| Element | Electron affinity (eV) |
|---|---|
| gadolinium (Gd) | 0.21 |
| astatine (At) | 2.42 |